When Ba2TeS in R-3m is calculated with r2SCAN+SOC, the valence spin splitting is 0.00 meV, the valence spin splitting coefficient α is 0.00 eV Å, the conduction spin splitting is 0.00 meV and the conduction spin splitting coefficient α is 0.00 eV Å. When a Ta$_{i}$ center in trirutile zinc tantalate is calculated with r2SCAN with HSE06 band edges (remark: further charges may be stable), the unpaired electrons (charge +5) is 0.00 and the unpaired electrons (charge +4) is 1. When As$_{2}$Te$_{2}$S in P$\bar{1}$, triclinic is calculated with r2SCAN+SOC (remark: The undoped crystal's own electrons and holes change the coefficient by 10 μV/K or more up to 10¹⁹ per cm³ at 600 K and up to 10²⁰ at 900 K, and the second set's often at heavier doping and lower temperature too. Those values, of which some even have their sign reversed, hang on the gap, and on giving electrons and holes the same relaxation time. r2SCAN usually makes a gap too narrow. HSE06 gives these bands a gap of 0.74 eV), the undoped Seebeck coefficient (third, 300 K) is -368 μV/K, the undoped Seebeck coefficient (third, 600 K) is -161 μV/K and the undoped Seebeck coefficient (third, 900 K) is -69 μV/K. When Ca$_{2}$SiGeO$_{6}$ in Fm$\bar{3}$m, cubic is calculated with DD-r2SCANH, the theoretical smallest direct gap is 5.565 eV. When a Se$_{i}$ center in bulk Janus 2H-molybdenum sulfide selenide is calculated with r2SCAN+rVV10 with HSE06 band edges, the transition level above valence band (0/-2) is 1.18 eV and the transition level below conduction band (0/-2) is 0.18 eV. We ran r2SCAN+rVV10 on RuAl (110) deposited on Ni$_{2}$Si (210) (remark: this method failed its lab check) and found that its work of separation is 4.16 J/m², its work of adhesion (at most twice the metal's surface energy) is 4.16 J/m² and its contact angle is 57 degrees. Measurements on undoped BaSrZnWO6 (Fm-3m) find a band gap of 3.5 eV (powder, 295 K, diffuse reflectance). We ran HSE06 on a random alloy of BaSrZnWO$_{6}$ in Fm$\bar{3}$m, cubic (remark: The cell didn't keep the structure that is given, since the atoms of one kind of site moved 0.11 Å together, so its values are those of a distorted form) and found that its theoretical band gap with spin-orbit coupling is 4.44 eV and its theoretical least direct gap is 4.60 eV. We ran r2SCAN+rVV10 on ZrTlCsCl$_{6}$ in P$\bar{3}$1c, trigonal and found that its energy above hull is 86 meV/atom, its cohesive energy is 3.91 eV/atom, its density is 3.35 g/cm³ and its formation energy with spin-orbit coupling is -2.006 eV/atom. When S on P's site in Na3BP2 in P21/c (site 4e at 0.0 0.72 0.36) is calculated with r2SCAN with HSE06 band edges, the transition level above valence band (+1/0) is 1.45 eV and the transition level below conduction band (+1/0) is 1.16 eV. When Y5ScN6 in C2/m is calculated with r2SCAN+rVV10, the density is 5.65 g/cm³, the energy above competing phases is 35 meV/atom and the cohesive energy is 6.60 eV/atom. When the 99Ru Mössbauer spectrum of Yb2RuB6 in Pbam is calculated with r2SCAN, the isomer shift against Ru metal (Ru) is -0.18 mm/s, the quadrupole coupling (Ru) is -0.27 mm/s, the field gradient Vzz (Ru) is -3.48 ×10²¹ V/m² and the field gradient's asymmetry (Ru) is 0.23. When a H$_{i}$ center in SnGa$_{4}$S$_{7}$ in Pc, monoclinic (in the growth that favours it most) is calculated with r2SCAN with HSE06 band edges, the formation energy with Fermi level in mid gap is 1.31 eV. When Mg2Pd8Zn in P4/mmm is calculated with PBEsol, the bulk modulus is 147 GPa. We ran r2SCAN+rVV10 on C$_{10}$H$_{7}$ClN$_{2}$ in P2$_{1}$/c, monoclinic and found that its energy above hull is 293 meV/atom, its cohesive energy is 5.21 eV/atom and its density is 1.47 g/cm³. We ran r2SCAN+rVV10 on C2H4AgN3S2 in P21/c and found that its electron density of states mass is 3.5 m_e, its effective density of conduction states at 300 K is 1.7e+20 per cm³, its distance to the next conduction band is 0.00 eV, its hole mass is 1.5 m_e, its hole density of states mass is 3.0 m_e and its effective density of valence states at 300 K is 1.3e+20 per cm³. When SnCdAsP in I2$_{1}$2$_{1}$2$_{1}$, orthorhombic is calculated with r2SCAN+SOC (remark: The undoped crystal's own electrons and holes change the coefficient by 10 μV/K or more up to 10¹⁸ per cm³ at 600 K and up to 10¹⁹ at 900 K, and the second set's often at heavier doping and lower temperature too. Those values, of which some even have their sign reversed, hang on the gap, and on giving electrons and holes the same relaxation time. r2SCAN usually makes a gap too narrow. HSE06 gives these bands a gap of 0.75 eV), the undoped conductivity over relaxation time (c, 300 K) is 0.00058 ×10¹⁸ per Ω m s, the undoped conductivity over relaxation time (c, 600 K) is 0.072 ×10¹⁸ per Ω m s and the undoped conductivity over relaxation time (c, 900 K) is 0.44 ×10¹⁸ per Ω m s. We ran HSE06 on Mg$_{In}$–Mg$_{In}$ in bixbyite indium oxide (remark: the host may rearrange around Mg_In–Mg_In(+1)) and found that its transition level above valence band (+1/0) is 0.46 eV and its transition level below conduction band (+1/0) is 2.14 eV. We ran r2SCAN on neptunium diarsenide in P4/nmm, tetragonal and found that its interband ε2 (0.5 eV) is 47, its interband ε2 (0.75 eV) is 30, its interband ε2 (1 eV) is 32, its interband ε2 (1.25 eV) is 28, its interband ε2 (1.5 eV) is 17 and its interband ε2 (2 eV) is 17. We ran PBEsol on Hf$_{3}$C$_{2}$N in I4/mmm, tetragonal (remark: doubtful: two programs disagree under PBEsol) and found that its formation energy is -1.3 eV/atom. When U$_{2}$I$_{6}$Br in P1, triclinic is calculated with r2SCAN+U, the hole mass (at 23° from the normal to the ab plane) is 10 m_e, the hole mass (at 23° from a) is 25 m_e and the hole mass (at 11° from [1−11]) is 35 m_e. We ran r2SCAN+rVV10 on AuLa$_{2}$Sb in Cmcm, orthorhombic and found that its permittivity at 633 nm (ε1) is 5.4 and its permittivity at 633 nm (ε2) is 12. When Al$_{3}$Cu$_{7}$Y$_{2}$ in P2/m, monoclinic is calculated with r2SCAN, the theoretical band gap is 0.0 eV. When ZrAg$_{6}$F$_{12}$ in R$\bar{3}$, rhombohedral is calculated with r2SCAN, the site moments (Ag) is 0.22 μB. When Na2O2 in P-62m is calculated with HSE06, the theoretical least direct gap is 4.41 eV and the theoretical band gap with spin-orbit coupling is 3.93 eV.